Computed values

* AlV3O9 in C2/c: r2SCAN bulk modulus B 50 GPa
* double perovskite Ba2MgWO6 in Fm-3m: SevenNet-l3i5 (machine-learned potential) bulk modulus B 119 GPa [observed: bulk modulus = 137 GPa (powder, high-pressure equation of state)]
* CoGaPt2 in I4/mmm: r2SCAN bulk modulus B 213 GPa
* W3MoC4 in P-6m2: r2SCAN bulk modulus B 394 GPa